DFT results

At the PBEsol level, As4In5Sb [I4/mmm] (2 GPa) shows a mean atomic volume of 23.0 Å³/atom.
According to HSE06, Ge2MgSrZn2 [P-3m1] (-2.4% biaxial strain parallel to (0001)) has a mean atomic volume of 20.5 Å³/atom.
At the r2SCAN level, Cu2Ge3Sr3 [Cmcm] shows a mean atomic volume of 24.6 Å³/atom.
At the r2SCAN level, Am2CaO9Ra3 [P-3m1] shows a mean atomic volume of 16.8 Å³/atom.
At the optB88-vdW level, HgSn8Zn3 [Pm-3m] shows a mean atomic volume of 26.9 Å³/atom.
At the r2SCAN level, Tl2CaHgF6 [P-1] shows a mean atomic volume of 17.7 Å³/atom.
In experiments on unstrained AuTi (Pm-3m), the volume is 17.23 Å³/atom (diffraction). At the rSCAN level, B11 AuTi (-2% biaxial strain parallel to (001)) shows a mean atomic volume of 16.7 Å³/atom.
According to r2SCAN, AlFe5Si4 [P4/mmm] has a mean atomic volume of 10.4 Å³/atom.
At the SevenNet-0 (machine-learned potential) level, Ir9MnV2 [P4/mmm] (remark: not the ground state) shows a mean atomic volume of 14.0 Å³/atom.
In experiments on B2LaRu3 (P6/mmm), the volume is 13.63 Å³/atom (diffraction). At the MS-B86bl level, B2LaRu3 [P6/mmm] shows a mean atomic volume of 13.5 Å³/atom.
According to r2SCAN, AsKNa2O4 [Pmn21] has a mean atomic volume of 15.4 Å³/atom.
At the r2SCAN level, C2FeY [Cc] shows a mean atomic volume of 12.0 Å³/atom.
According to SevenNet-0 (machine-learned potential), BaBiO6SnTa [Cm] has a mean atomic volume of 16.5 Å³/atom.
At the r2SCAN level, BiIn2Ni8 [P4/mmm] shows a mean atomic volume of 13.8 Å³/atom.
At the r2SCAN level, AlNi6Zn [Fm-3m] shows a mean atomic volume of 11.0 Å³/atom.
In experiments on unstrained ZnS (10-layer polytype, P63mc), the volume is 19.76 Å³/atom (diffraction). According to vdW-DF, 6H-zinc sulphide (-2% biaxial strain parallel to (10-10)) has a mean atomic volume of 21.2 Å³/atom.
According to mBEEF, AsK2Mg2P [P4mm] has a mean atomic volume of 25.8 Å³/atom.
At the MS1 level, Ba2BiNbO6 [R-3] (-1% biaxial strain in the (0001) plane) shows a mean atomic volume of 15.7 Å³/atom.
At the r2SCAN+rVV10 level, GaInN2 [Pna21] shows a mean atomic volume of 13.2 Å³/atom.
Experimentally, unstrained ZrMo2O8 (Pmn21) has a volume of 17.87 Å³/atom (diffraction). According to PBEsol, ZrMo2O8 (zirconium molybdate) [Pmn21] (-1.6% biaxial strain parallel to (001)) has a mean atomic volume of 17.7 Å³/atom.
At the r2SCAN+rVV10 level, HgSSn [P3m1] shows a mean atomic volume of 28.8 Å³/atom.
According to r2SCAN, InMgY [P63/mmc] has a mean atomic volume of 25.0 Å³/atom.
According to r2SCAN+U, YAcNpO6 [P-31c] has a mean atomic volume of 16.6 Å³/atom.
According to r2SCAN, HfNb14Zr [Cmmm] has a mean atomic volume of 18.5 Å³/atom.